Computed values

At the DFT-HSE06 level, Ga on Zr's site next to Mg on Zr's site in monoclinic ZrO2 (space group P21/c) (remark: the host may rearrange around Ga_Zr–Mg_Zr(0); shallow levels aren't counted) shows a highest stable charge of 0 e.

According to DFT-r2SCAN, the ZnAsP(121) surface (space group No. 24) (remark: may be polar) has a surface energy of 0.64 J/m2.

According to r2SCAN+rVV10, C7NClF4 (space group Pca21) has a calculated least direct gap of 3.61 eV.

According to DFT-r2SCAN, KSrB12 (space group Fm-3m) has a unscreened plasma energy of free electrons of 3.72 eV, a lowest plasmon of 1.64 eV, a width of clear window above plasmon of 1.01 eV, a sunlight absorbed by an opaque piece of 62 %, a daylight through a 10 nm film of 93 % and a mean interband ε2 from 800 to 2500 nm of 6.0.

According to MACE-MPA-0 (machine-learned potential), TaTiSi₂ (space group No. 71) (remark: without LO-TO splitting) has a highest zone-center phonon frequency of 378 cm-1.

At the r2SCAN+U level, FeCa₂O₄ (space group No. 139) shows a formation energy of -2.53 eV/atom.

According to r2SCAN+rVV10, Al₂CuNi (space group No. 225) has a density of 6.01 g/cm³, an energy above competing phases of 19 meV/atom, a cohesive energy of 4.59 eV/atom and a states at Fermi level of 0.22 per eV per atom.

At the r2SCAN+rVV10 level, cubic Co (110) grown on cubic ZnFe₂O₄ (110) shows a shortest distance across of 1.83 Å and an interface dipole of -0.35 eV.

At the r2SCAN+rVV10 level, MnLa₂BaSe₅ (space group No. 140) shows a rms displacement at 298 K (Se, c) of 0.112 Å and a rms displacement at 298 K (Se, perpendicular to c) of 0.112 Å.

According to DFT (LDA), MgCN₂ (space group No. 166) (at 16 GPa) has a volume of 9.4 Å³/atom.

According to r2SCAN+rVV10, the Ta-terminated TaN (101̄1) (tungsten carbide type)/Ru (0001) interface has a work of separation of 4.99 J/m², a work of adhesion (at most twice the metal's surface energy) of 4.99 J/m², a contact angle of 57 degrees and a spacing of 2.26 Å.

According to DFT-r2SCAN, DyWB4 (space group Pbam) (at 600 K) has a cubic forces at classical thermal displacements percent of harmonic of 16, a four phonon percent of heat carrying phonons scattering of 4 and a tunnelling percent of conductivity of 3.

At the DFT-r2SCAN level, a-Ni₅₀Pd₅₀ (remark: a learned potential made the glass; some cells are partly ordered) shows a harmonic heat capacity (100 K) of 0.197 J/(g K), a harmonic heat capacity (150 K) of 0.245 J/(g K), a harmonic heat capacity (200 K) of 0.267 J/(g K), a harmonic heat capacity (250 K) of 0.279 J/(g K), a harmonic heat capacity (300 K) of 0.285 J/(g K) and a harmonic heat capacity (400 K) of 0.293 J/(g K).

At the DFT-r2SCAN level, Ni₄Sr₃Ge₄ (space group No. 71) shows a states at the Fermi level per eV per atom of its element (Sr 4d) of 0.34, a states at the Fermi level per eV per atom of its element (Ni 3d) of 0.63, a states at the Fermi level per eV per atom of its element (Ge 4s) of 0.028 and a states at the Fermi level per eV per atom of its element (Ge 4p) of 0.51.

According to PBE0, the V(N)-O(N) complex in β-Si₃N₄ (space group No. 176) (remark: the host may rearrange around O_N–v_N(-3); the host may rearrange around O_N–v_N(-4); O_N–v_N(-4) may not be converged) has a transition level above valence band (-3/-4) of 5.71 eV.

According to DFT-r2SCAN, AlIr₄ (space group No. 87) has a colour CIELAB (L*) of 85, a colour CIELAB (a*) of 0.00, a colour CIELAB (b*) of -1 and a colour CIELAB (C*) of 1.

At the DFT-r2SCAN level, a self-trapped electron polaron in Heusler SnTiRu₂ (space group No. 225) (remark: no self-trapped carrier was found) shows a trapping energy of 0.00 eV.

At the DFT-HSE06 level, the point defect V(Si) in bridgmanite (MgSiO₃) (space group No. 62) shows a transition level above valence band (-3/-4) of 2.13 eV and a transition level below conduction band (-3/-4) of 5.81 eV.

At the DFT-r2SCAN level, TiRhPtZn (space group I-4m2) shows a bulk modulus of 212 GPa.

In the lab, SiSe2 (Ibam) shows a volume of 28.25 Å³/atom (diffraction). According to r2SCAN+D3(BJ), SiSe₂ (space group No. 14) has a volume of 27.1 Å³/atom.

According to DFT-PBEsol, Zn₆SSe₂Te₃ (space group No. 6) (+3% equibiaxial strain in (001), other strain components zero) has a hole mass (harmonic mean over directions) of 0.201 m_e, an energy relative to the unstrained cell of 17.10 meV/atom and a mean in-plane stress, positive in tension of 3.646 GPa.

At the DFT-r2SCAN level, NiMgP (space group No. 189) shows a plasma frequency of 3.80 eV, a rms Fermi velocity of 4.02 ×10⁵ m/s, a resistivity times mean free path of 15.0 ×10⁻¹⁶ Ω m², a lowest plasma frequency of 2.87 eV, a highest plasma frequency of 5.18 eV and a resistivity times mean free path along best axis of 8.77 ×10⁻¹⁶ Ω m².

At the DFT-PBEsol level, Ba2MoZnN (space group P4/mmm) shows a density of states within about 0.2 eV of the Fermi level of 0.894 states/eV per atom, a spin polarisation near the Fermi level of -34.28 %, a shear modulus (Hill average) of 27.04 GPa, a Young's modulus (Hill average) of 69.18 GPa, an elastic constant C11 of 92.56 GPa and an elastic constant C12 of 4.03 GPa.

At the DFT-PBEsol level, half-Heusler IrTaGe (+2% equibiaxial strain in (110), other strain components zero) shows a lowest optical phonon at the zone centre (negative if imaginary) of 163.9 cm⁻¹, a mean electronic relative permittivity of 18.91 and a long-wavelength refractive index (mean over directions) of 4.349.